First-principles data

Crystal & Space group & Case & Functional & Remark & Result & observed \\
\hline
MgZnS2 & I-42d & at 4 GPa & r²SCAN & - & static dielectric constant κ 6.9 & - \\
monoclinic barium strontium oxide (BaSr$_{5}$O$_{6}$) & C2/m, no. 12 & - & GGA-PBEsol & - & atomic volume 17.5 Å3/atom & - \\
orthorhombic MoN$_{2}$F$_{5}$ & Immm, no. 71 & - & r2SCAN+U+rVV10 & - & mean vibrational wavenumber of the Mo sublattice 266 cm-1; mean vibrational wavenumber of the N sublattice 483 cm-1; mean vibrational wavenumber of the F sublattice 294 cm-1 & - \\
cubic tungsten dioxide & Fm$\bar{3}$m, no. 225 & (001) in-plane biaxial strain of -1% & PET-MAD-S 1.6 (machine-learned potential) & - & wavenumber of the lowest-lying optical phonon at the Brillouin zone centre (negative if imaginary) 417.0 cm-1 & - \\
tetragonal Mg-Ga-Sn compound Mg$_{6}$GaSn & P4/mmm, no. 123 & - & r²SCAN & - & density of states at the Fermi level 0.35 per eV per atom & - \\
cubic cesium strontium plutonium oxide (Cs$_{2}$SrPuO$_{6}$) & Fm$\bar{3}$m, no. 225 & - & r²SCAN & - & mean onsite force constant of the cesium atoms 51 N/m; mean onsite force constant of the strontium atoms 89 N/m; mean onsite force constant of the plutonium atoms 910 N/m; mean onsite force constant of the oxygen atoms 132 N/m & - \\
triclinic C$_{16}$H$_{17}$NO$_{4}$S$_{2}$ & P$\bar{1}$, no. 2 & - & r2SCAN+rVV10 & - & V$_{zz}$ at the N nucleus -7.81 ×10²¹ V/m²; N quadrupolar asymmetry parameter η$_{Q}$ 0.14; absolute value of eQV_zz/h at the nitrogen nucleus 3.86 MHz; highest zero-field quadrupole resonance frequency of the N nuclei 3.03 MHz & - \\
tetragonal strontium calcium indium nitride (Sr$_{2}$CaInN) & P4/mmm, no. 123 & - & r2SCAN+rVV10 & - & CIELAB lightness L* 59; CIELAB a* (+ red, − green) 0.00; b* -2; CIELAB chroma C* 2 & - \\
trigonal cobalt dioxide & P$\bar{3}$m1, no. 164 & - & HSE & - & calculated electronic band gap of a single layer 2.50 eV & - \\
hexagonal Pt$_{6}$SbAsTe$_{2}$ & P$\bar{6}$m2, no. 187 & (10$\bar{1}$2)-oriented surface & r2SCAN+D4 & - & surface energy σ 0.88 J m-2 & - \\
monoclinic Hg$_{3}$O$_{2}$Cl$_{2}$ & P2$_{1}$/c, no. 14 & - & r2SCAN+SOC & The undoped crystal's own electrons and holes change the coefficient by 10 μV/K or more up to 10¹⁹ per cm³ at 600 K and up to 10²⁰ at 900 K, and the second set's often at heavier doping and lower temperature too. Those values, of which some even have their sign reversed, hang on the gap, and on giving electrons and holes the same relaxation time. r2SCAN usually makes a gap too narrow. HSE06 gives these bands a gap of 1.29 eV & intrinsic Seebeck coefficient at 300 K with DOS scattering -872 μV/K; intrinsic Seebeck coefficient at 600 K with DOS scattering -433 μV/K; intrinsic Seebeck coefficient at 900 K with DOS scattering -286 μV/K & - \\
tetragonal Ba-Cu-Ga compound BaCu$_{4}$Ga$_{2}$ & I4/mcm, no. 140 & - & r²SCAN & - & Ba 5p orbital occupancy per atom 5.9; occupied Ba 5p band centre relative to E$_{F}$ -13.59 eV; Cu 3d orbital occupancy per atom 9.7; occupied Cu 3d band centre relative to E$_{F}$ -3.13 eV; Ga 4s orbital occupancy per atom 1.5; occupied Ga 4s band centre relative to E$_{F}$ -6.43 eV & - \\
hexagonal sodium silver fluoride (NaAgF$_{2}$) & P6$_{3}$/mmc, no. 194 & - & r²SCAN & - & threshold energy for strong absorption (10 per micrometer) 4.684 eV; reflectance at 589 nm 6.213 %; RI at 589 nm 1.664; Im(ñ) at 589 nm 0.000; RI at 193 nm 1.651; Im(ñ) at 193 nm 0.508 & - \\
monoclinic CsCdAsO$_{4}$ & P2$_{1}$/m, no. 11 & - & HSE & - & calculated energy gap 4.38 eV & - \\
Y2Si2O7 & Pnma & at 600 K & r²SCAN & - & frequency below which phonons contribute 50% of κ$_{L}$ 66 cm-1; frequency below which phonons contribute 90% of κ$_{L}$ 165 cm-1 & - \\
monoclinic Rh-Pt-Bi compound RhPt$_{2}$Bi$_{4}$ & C2/m, no. 12 & - & r²SCAN & - & modulus of rigidity 34.5 GPa; Young's modulus E 91.6 GPa; transverse contraction ratio 0.33; ρ 13 g/cm^3; bulk modulus B 87.9 GPa; universal anisotropy index A^U 0.68 & - \\
tetragonal V-Co-Pd compound V$_{2}$Co$_{9}$Pd & P4/mmm, no. 123 & - & r²SCAN & - & calculated energy gap 0.00 eV & - \\
monoclinic trititanium pentoxide & C2/m, no. 12 & - & r²SCAN & - & nearest-neighbour Ti–O distance 1.87 Å & - \\
monoclinic C$_{13}$H$_{17}$Cl$_{2}$NO & P2$_{1}$, no. 4 & - & r2SCAN+rVV10 shifted to the HSE06 gap & - & direct-transition absorption onset at α = 1 × 10⁴ cm⁻¹ 5.11 eV; calculated energy difference ΔE (absorption onset minus band gap) 0.02 eV; direct-transition absorption onset at α = 10 × 10⁴ cm⁻¹ 5.35 eV; absorption coefficient at 589 nm from direct transitions 0.00 per μm; ideal PCE at 0.5 μm absorber thickness (direct transitions only) 0.0 % & - \\
GaPAs (As content 50%) & P6$_{3}$mc, no. 186 & random alloy & HSE & - & calculated energy gap 1.77 eV & undoped GaP0.5As0.5 (alloy, F-43m): band gap 2.0 eV (300 K) \\
triclinic C$_{24}$H$_{23}$NO$_{5}$S & P1, no. 1 & - & r2SCAN+rVV10 & - & electron effective mass for density of states calculations 10 m₀; effective density of states for electrons at T = 300 K 8.3e+20 cm⁻³; splitting between the lowest and second-lowest conduction bands 1.31 eV; hole effective mass m$_{h}$* 28 m₀; hole density-of-states effective mass 14 m₀; effective density of states at the valence band edge at 300 K 1.3e+21 cm⁻³ & - \\
monoclinic barium bismuth copper fluoride (BaBiCuF$_{7}$) & P2/c, no. 13 & - & r²SCAN & - & ρ 6.20 g/cm^3; E$_{coh}$ per atom 4.30 eV per atom & - \\
Na3In2(PO4)3 & C2/c & - & r²SCAN & - & electron Fröhlich parameter α$_{e}$ 3.20; conduction-band polaron binding energy 164 meV; polaron-renormalized electron effective mass 0.93 m₀; mean LO phonon frequency ω$_{LO}$ 49 meV & - \\
orthorhombic vanadium cobalt boride (VCoB) & Pmma, no. 51 & - & r²SCAN & - & density of states at the Fermi level 0.41 per eV per atom & - \\